DFT results

At the PBEsol+DMFT level, CsTiTeSe in Cc, #9 shows a coefficient of the T-linear term in the electronic heat capacity of 27.652 mJ/(mol K²).

According to r2SCAN, LaPt2Zn3 in P6/mmm, #191 has an energy above the hull (EAH) of 29 meV per atom, a cohesive energy E_c of 4.06 eV/atom, a total DOS at the Fermi energy of 0.42 per eV per atom, a γ_band of 5.88 mJ/(mol K²), a mass per unit volume of 11.07 g/cm3 and a SOC-corrected formation energy of -0.757 eV/atom.

According to r2SCAN, Lu2Ni3Si5 in Ibam has an energy above the hull (EAH) of 0.0 meV per atom, a cohesive energy E_c of 5.36 eV/atom, a total DOS at the Fermi energy of 0.24 per eV per atom, a γ_band of 5.8 mJ/(mol K²) and a mass per unit volume of 7.71 g/cm3.

At the r2SCAN+DMFT at 600 K with a fixed double counting level, LiNbFeAl in F-43m, #216 (double counting: fixed, bands: r2scan, kelvin: 600) shows a percentage of magnetic-ion-derived states at the poorer edge of the DMFT gap E_g, reported as 0 if E_g is zero or set by a wide band of 0.00 % and an electronic heat capacity coefficient by DMFT of 13.2 mJ/(mol K²).

At the r2SCAN level, Sr2Au4InGe3 in P-4m2, #115 shows an energy above the hull (EAH) of 8 meV per atom, a cohesive energy E_c of 3.67 eV/atom, a total DOS at the Fermi energy of 0.38 per eV per atom, a γ_band of 8.9 mJ/(mol K²), a mass per unit volume of 9.68 g/cm3 and a SOC-corrected formation energy of -0.557 eV/atom.

According to r2SCAN+U, CaCu3Ni4O12 in Im-3, #204 has an energy above the hull (EAH) of 54 meV per atom, a total DOS at the Fermi energy of 0.19 per eV per atom, a γ_band of 8.8 mJ/(mol K²) and a mass per unit volume of 5.94 g/cm3.

According to r2SCAN, Ca2NiGe3 in Fmmm, #69 has an energy above the hull (EAH) of 15 meV per atom, a cohesive energy E_c of 4.03 eV/atom, a total DOS at the Fermi energy of 0.39 per eV per atom, a γ_band of 5.52 mJ/(mol K²) and a mass per unit volume of 4.68 g/cm3.

According to r2SCAN, IrPdPt2 in P4/mmm, #123 has an energy above the hull (EAH) of 57 meV per atom, a cohesive energy E_c of 5.61 eV/atom, a total DOS at the Fermi energy of 1.47 per eV per atom, a γ_band of 13.84 mJ/(mol K²), a mass per unit volume of 19.16 g/cm3 and a SOC-corrected formation energy of 0.026 eV/atom.

At the PBEsol+DMFT level, ZrNbVN3 in Cm shows a coefficient of the T-linear term in the electronic heat capacity of 9.636 mJ/(mol K²).

At the PBEsol+DMFT level, B1 NbC (+0.8% biaxial strain in the (110) plane) shows a coefficient of the T-linear term in the electronic heat capacity of 1.858 mJ/(mol K²). In the lab, NbC (Fm-3m) shows a Sommerfeld coefficient of 3 mJ/(mol K²) (from the normal state's heat capacity, on a pressed powder).

At the PBEsol+DMFT level, the (1 0 0) surface plane of WRh2Co in Ama2, #40 (8.5 Å film) shows a coefficient of the T-linear term in the electronic heat capacity of 19.056 mJ/(mol K²).

At the r2SCAN level, HfPd9Cu2 in P4/mmm, #123 shows an energy above the hull (EAH) of 38 meV per atom, a cohesive energy E_c of 4.59 eV/atom, a total DOS at the Fermi energy of 0.79 per eV per atom, a γ_band of 22.4 mJ/(mol K²), a mass per unit volume of 11.85 g/cm3 and a SOC-corrected formation energy of -0.335 eV/atom.

According to r2SCAN, Y2Rh3GaGe4 in P-4m2, #115 has an energy above the hull (EAH) of 86 meV per atom, a cohesive energy E_c of 5.07 eV/atom, a total DOS at the Fermi energy of 0.41 per eV per atom, a γ_band of 9.6 mJ/(mol K²) and a mass per unit volume of 7.88 g/cm3.

At the r2SCAN level, Rh2CuZn in C2/m, #12 shows an energy above the hull (EAH) of 80 meV per atom, a cohesive energy E_c of 4.20 eV/atom, a total DOS at the Fermi energy of 0.83 per eV per atom, a γ_band of 7.84 mJ/(mol K²) and a mass per unit volume of 10.55 g/cm3.

According to r2SCAN, Zr2AlSe in Cmcm has an energy above the hull (EAH) of 17 meV per atom, a cohesive energy E_c of 5.41 eV/atom, a total DOS at the Fermi energy of 0.43 per eV per atom, a γ_band of 4.04 mJ/(mol K²) and a mass per unit volume of 5.97 g/cm3.

According to PBEsol+DMFT, Ti4VIr3 in I4/mmm has a coefficient of the T-linear term in the electronic heat capacity of 11.488 mJ/(mol K²).

At the r2SCAN level, BiCuO3 in P2_1/c, #14 shows a heat capacity at 50 K and constant volume of 23.0 J/(mol K), a heat capacity at 100 K and constant volume of 46.5 J/(mol K), a heat capacity at 200 K and constant volume of 80.0 J/(mol K), a heat capacity at 298 K and constant volume of 98.5 J/(mol K), a heat capacity at 600 K and constant volume of 117.0 J/(mol K) and a heat capacity at 1000 K and constant volume of 121.5 J/(mol K).

According to r2SCAN+rVV10, LaCuSe2 in P2/m, #10 has a heat capacity at 50 K and constant volume of 41.6 J/(mol K), a heat capacity at 100 K and constant volume of 75.6 J/(mol K), a heat capacity at 200 K and constant volume of 92.8 J/(mol K), a heat capacity at 298 K and constant volume of 96.4 J/(mol K), a heat capacity at 600 K and constant volume of 98.8 J/(mol K) and a heat capacity at 1000 K and constant volume of 99.6 J/(mol K).

At the r2SCAN+rVV10 level, MgBeSn2As4 in I-4, #82 shows a heat capacity at 50 K and constant volume of 56.0 J/(mol K), a heat capacity at 100 K and constant volume of 111.2 J/(mol K), a heat capacity at 200 K and constant volume of 162.4 J/(mol K), a heat capacity at 298 K and constant volume of 180.0 J/(mol K), a heat capacity at 600 K and constant volume of 194.4 J/(mol K) and a heat capacity at 1000 K and constant volume of 197.6 J/(mol K).

At the r2SCAN, harmonic level, Hf5C4N in R-3m shows a r2SCAN phonon entropy S_ph(298 K) of 203 J/(mol K), a largest vibrational wavenumber at the Brillouin-zone centre (r2SCAN, LO shift omitted) of 692 cm⁻¹, a r2SCAN most negative phonon frequency (0 if no imaginary modes) of 0 cm⁻¹, a lowest Γ-point optical phonon frequency (r2SCAN, negative if imaginary) of 75 cm⁻¹, a ⟨ω_ph⟩ (r2SCAN) of 357 cm⁻¹ and a vibrational zero-point energy at the r²SCAN level of 66.3 meV per atom.

According to r2SCAN, K2YF5 in Pnma, #62 has a 50 K vibrational entropy of 19.2 J/(mol K), a 100 K vibrational entropy of 68.0 J/(mol K), a 200 K vibrational entropy of 160.0 J/(mol K), a 298 K vibrational entropy of 228.0 J/(mol K), a 600 K vibrational entropy of 359.2 J/(mol K) and a 1000 K vibrational entropy of 459.2 J/(mol K).

At the r2SCAN+rVV10 level, AlSe in P-6m2, #187 shows a 50 K vibrational entropy of 7.8 J/(mol K), a 100 K vibrational entropy of 21.0 J/(mol K), a 200 K vibrational entropy of 43.8 J/(mol K), a 298 K vibrational entropy of 60.8 J/(mol K), a 600 K vibrational entropy of 93.6 J/(mol K) and a 1000 K vibrational entropy of 118.6 J/(mol K).

According to r2SCAN, ZrTiN2 in Pmmn, #59 has a softest optical mode frequency at q = 0 (negative if unstable) of 154.4 cm⁻¹, an isotropically averaged linear thermal expansion coefficient (TEC) at 300 K of 6.871 10⁻⁶/K, an average Grüneisen parameter at 300 K of 1.857, a C_p at 300 K of 79.00 J/(mol K) and a S_298.15 of 71.76 J/(mol K).

At the PBEsol+DMFT level, MnFeGe2 in P4/mmm, #123 (P4/mmm order with 67% unlike pairs) shows a coefficient of the T-linear term in the electronic heat capacity of 16.340 mJ/(mol K²).

According to r2SCAN, CeFeGeH2 in P6_3/mmc, #194 has an energy above the hull (EAH) of 34 meV per atom, a cohesive energy E_c of 3.93 eV/atom, a total DOS at the Fermi energy of 0.44 per eV per atom, a γ_band of 5.20 mJ/(mol K²) and a mass per unit volume of 6.87 g/cm3.

At the r2SCAN level, La2RhIrP2O2 in P-4m2, #115 shows an energy above the hull (EAH) of 0.0 meV per atom, a cohesive energy E_c of 6.34 eV/atom, a total DOS at the Fermi energy of 0.46 per eV per atom, a γ_band of 8.72 mJ/(mol K²), a mass per unit volume of 7.95 g/cm3 and a SOC-corrected formation energy of -2.223 eV/atom.

According to PBEsol+DMFT, MoNi7 in Fm-3m, #225 (-1.5% biaxial strain in the (001) plane) has a coefficient of the T-linear term in the electronic heat capacity of 29.280 mJ/(mol K²).

At the r2SCAN level, TmCu2Si2 in I4/mmm shows an energy above the hull (EAH) of 0.0 meV per atom, a total DOS at the Fermi energy of 0.21 per eV per atom, a γ_band of 2.45 mJ/(mol K²) and a mass per unit volume of 7.70 g/cm3.

At the r2SCAN+rVV10 level, Ce6US12 in R-3, #148 shows an energy above the hull (EAH) of 34 meV per atom, a cohesive energy E_c of 5.84 eV/atom, a total DOS at the Fermi energy of 1.05 per eV per atom, a γ_band of 47.1 mJ/(mol K²), a mass per unit volume of 4.89 g/cm3 and a SOC-corrected formation energy of -2.215 eV/atom.

According to r2SCAN, Y4PtInGe4 in C2/m has an energy above the hull (EAH) of 0.0 meV per atom, a cohesive energy E_c of 4.98 eV/atom, a total DOS at the Fermi energy of 0.39 per eV per atom, a γ_band of 9.3 mJ/(mol K²), a mass per unit volume of 7.29 g/cm3 and a SOC-corrected formation energy of -0.968 eV/atom.

At the r2SCAN level, ZrCo6Zn5 in Cmmm, #65 shows an energy above the hull (EAH) of 147 meV per atom, a cohesive energy E_c of 3.44 eV/atom, a total DOS at the Fermi energy of 0.56 per eV per atom, a γ_band of 15.7 mJ/(mol K²) and a mass per unit volume of 8.43 g/cm3.

At the PBEsol+DMFT level, Ir3Ni in Pmmm, #47 shows a coefficient of the T-linear term in the electronic heat capacity of 11.540 mJ/(mol K²).